Simulation summary

MgMo2O4 (#227), (1 1 1)-oriented surface by r2SCAN+U → adsorption energy of CO on a metal or metalloid ion -1.36 eV
MgMn5Ti(PO4)6 (P1) by r2SCAN+U → electron mass (at 5° from [11−1]) 1.6 m_e, electron mass (at 17° from [101]) 6.9 m_e, electron mass (at 22° from [1−10]) 18 m_e
MoCr4Mg (#216) by hybrid DFT (HSE06) → density of states within about 0.2 eV of the Fermi level 0.299 states/eV per atom, shear modulus (Hill average) 93.25 GPa, Young's modulus (Hill average) 246.2 GPa, elastic constant C11 320.3 GPa, elastic constant C12 181.5 GPa, elastic constant C44 113.7 GPa
Cs3K2AgSb2 (#166) by r2SCAN+rVV10 → nearest neighbours (Ag–Sb) 2.68 Å, nearest neighbours (K–Sb) 3.59 Å, nearest neighbours (Cs–Ag) 3.68 Å, nearest neighbours (Cs–K) 3.84 Å
Ba2ZrPtO6 (Fm-3m) by DFT (PBEsol) → lowest optical phonon at the zone centre (negative if imaginary) 113.7 cm⁻¹, mean electronic relative permittivity 6.010, mean lattice thermal conductivity at 300 K 7.977 W/(m K), mean lattice thermal conductivity at 300 K with a single isotope of each element 8.035 W/(m K), long-wavelength refractive index (mean over directions) 2.451, birefringence (extraordinary less ordinary index) 0.000
HfCuNi3Zn (#160) by DFT (PBEsol) → lowest optical phonon at the zone centre (negative if imaginary) 70.25 cm⁻¹
Fe2Co5 (#2) by DFT (r2SCAN) → plasma frequency 7.12 eV, rms Fermi velocity 5.34 ×10⁵ m/s, resistivity times mean free path 7.09 ×10⁻¹⁶ Ω m², lowest plasma frequency 6.81 eV, highest plasma frequency 7.64 eV, resistivity times mean free path along best axis 5.97 ×10⁻¹⁶ Ω m²
zinc-blende BN, interstitial Au diffusion, -1 charge state by hybrid DFT (HSE06) → migration barrier (in all three dimensions) 5.75 eV
Cu3In3SiSe8 (#81), (1 0 0)-oriented surface, terminated by a half layer of CuIn2 over 2 Se, from the bulk band edges by r2SCAN+rVV10 → surface ionization energy 5.34 eV
NdGaO3 (Pnma) by revTPSS → volume 11.7 Å³ per atom [observed: volume = 11.44 Å³/atom (diffraction)]
TlK2InCl4 (#10) by DFT (PBEsol) → shear modulus (Hill average) 8.28 GPa, Young's modulus (Hill average) 21.93 GPa, Poisson's ratio (Hill average) 0.324, longitudinal speed of sound in a polycrystal 2.967 km/s, transverse speed of sound in a polycrystal 1.515 km/s
V2IrPd3 (Pmm2) by DFT (r2SCAN) → bulk modulus 205 GPa
YBi(PO4)2 (I-4m2), Sn on Bi's site by DD-RSH-CAM → transition level above valence band (+1/-1) 3.51 eV, transition level below conduction band (+1/-1) 4.15 eV
NbIr3(100) [Pm-3m] deposited on Mo2N(001) [I4_1/amd] by r2SCAN+rVV10 → work of separation 4.32 J/m², shortest distance across 2.32 Å, contact potential 1.33 eV
α-cristobalite GeO2 (#92), (1 0 0)-oriented surface, terminated by GeO over O by DFT (r2SCAN) → outer atoms move out from slab middle (Ge) -1.03 Å, outer atoms move out from slab middle (O) -1.55 Å
Ba19In9N9 (#12) by hybrid DFT (HSE06) → calculated band gap 0.00 eV
FrK3Se2 (#26) by r2SCAN+rVV10 → volume 36.2 Å³ per atom
ceria (CeO2) (Fm-3m), interstitial Zn by DD-RSH-CAM (remark: further charges may be stable) → transition level above valence band (+2/+1) 3.12 eV, transition level below conduction band (+2/+1) 1.82 eV
CdCr2Te2 (#115) by DFT (r2SCAN) → largest atomic moment 3.95 μB, magnetisation 0.01 T, size of the spin polarisation at Fermi level 13 %
DyMg2Rh3 (#139) by DFT (r2SCAN) → shear modulus 56 GPa, Young's modulus 145 GPa
Ca2RhSi (#38) by DFT (r2SCAN) → density 3.628 g/cm³, mean distance to the nearest neighbour 2.663 Å, lattice constant a 4.134 Å, lattice constant b 4.553 Å, lattice constant c 10.27 Å, mean distance from the Rh site to its 2 nearest neighbours 2.304 Å
Ti3NbAlCo (Amm2) by DFT (PBEsol) → volume 15.1 Å³ per atom
MnIn2Zr2S6 (#12) by hybrid DFT (HSE06) → electronic permittivity 8.58, refractive index 2.93, birefringence 0.202, reflectance below the gap 0.241, electronic polarisability 45.4 Å³ per formula unit
BeS (#186), evaluated at temperature T = 300 K by DFT (r2SCAN) → frequency below which heat is carried (50%) 144 cm-1, frequency below which heat is carried (90%) 257 cm-1